First ionization energy
- Cm: 578 kJ/mol
- N: 1402 kJ/mol
- Hg: 1007 kJ/mol
- Ca: 590 kJ/mol
- Kr: 1351 kJ/mol
- Ag: 731 kJ/mol
- Th: 609 kJ/mol
- Sn: 709 kJ/mol
- Ar: 1521 kJ/mol
- Ni: 737 kJ/mol